Computed values

Q: What does r2SCAN give for VRu4Ge3 (I4/mmm, no. 139)?
A: The magnetic moment per atom is 0.00 Bohr magnetons per atom.

Task: estimate the r2SCAN result for Cr2Mn2Fe2GeSi (P-4m2).
Answer: magnetic moment per atom 0.67 Bohr magnetons per atom

Q: What does r²SCAN+U give for TlFeF6 (P-31c, no. 163)?
A: The magnetic moment per atom is 0.00 Bohr magnetons per atom.

Q: What does r2SCAN give for zinc dihydride (P42/mnm, no. 136)?
A: The magnetic moment per atom is 0.00 Bohr magnetons per atom.

Q: What does r2SCAN give for ZrTi2Nb (Fm-3m, no. 225)?
A: The magnetic moment per atom is 0.00 Bohr magnetons per atom.

Task: estimate the r2SCAN result for La5RuPb3 (P63/mcm, no. 193).
Answer: magnetic moment per atom 0.00 Bohr magnetons per atom

Task: estimate the r2SCAN result for Na6PdF12 (P-1, no. 2).
Answer: magnetic moment per atom 0.00 Bohr magnetons per atom

Task: estimate the r²SCAN+U result for Sr2BiFeO6 (I4/m, no. 87).
Answer: magnetic moment per atom 0.00 Bohr magnetons per atom

Task: estimate the r2SCAN result for Zr5S2 (C2/c).
Answer: magnetic moment per atom 0.00 Bohr magnetons per atom

Q: What does r2SCAN give for Y4Cu6MnS10 (P-1, no. 2)?
A: The magnetic moment per atom is 0.00 Bohr magnetons per atom.

Q: What does PBEsol give for Rb2TiCl5 (P4/mmm, no. 123)?
A: The magnetic moment per atom is 0.12 Bohr magnetons per atom.

Task: estimate the r²SCANh result for Ba2BiSbO6 (R-3, no. 148).
Answer: magnetic moment per atom 0.00 Bohr magnetons per atom

Q: What does r2SCAN give for La2SiO (P4/nmm)?
A: The magnetic moment per atom is 0.00 Bohr magnetons per atom.

Task: estimate the r²SCAN+U result for NaCeTi2O6 (R32, no. 155).
Answer: magnetic moment per atom 0.10 Bohr magnetons per atom

Q: What does r2SCAN give for ZnInGaS4 (I-4, no. 82)?
A: The magnetic moment per atom is 0.00 Bohr magnetons per atom.

Task: estimate the r²SCAN+rVV10 result for ZnAl2SnO6 (P21/c).
Answer: magnetic moment per atom 0.00 Bohr magnetons per atom

Q: What does r2SCAN give for Ti5SiB2 (I4/mcm)?
A: The magnetic moment per atom is 0.52 Bohr magnetons per atom.

Q: What does r2SCAN give for La3Co2Zn4 (C2/m, no. 12)?
A: The magnetic moment per atom is 0.00 Bohr magnetons per atom.

Task: estimate the r²SCAN+rVV10 result for AgCdZnAlS4 (I-4).
Answer: magnetic moment per atom 0.00 Bohr magnetons per atom

Q: What does r2SCAN give for LiZnTiF7 (R3)?
A: The magnetic moment per atom is 0.00 Bohr magnetons per atom.

Q: What does r²SCAN+U give for Li2FeWO6 (P1, no. 1)?
A: The magnetic moment per atom is 0.00 Bohr magnetons per atom.

Task: estimate the r2SCAN result for Pd6S (P-31c, no. 163).
Answer: magnetic moment per atom 0.00 Bohr magnetons per atom

Task: estimate the rVV10 result for L21 Co2FeGe.
Answer: magnetic moment per atom 1.40 Bohr magnetons per atom
Experimentally, it has a saturation moment per atom of 1.435 μB (full-Heusler).

Task: estimate the HSE06+D3 result for BaHo2CuO5 (Pnma, no. 62) (remark: in its own antiferromagnetic order; 4f moments left out).
Answer: magnetic moment per atom 0.00 Bohr magnetons per atom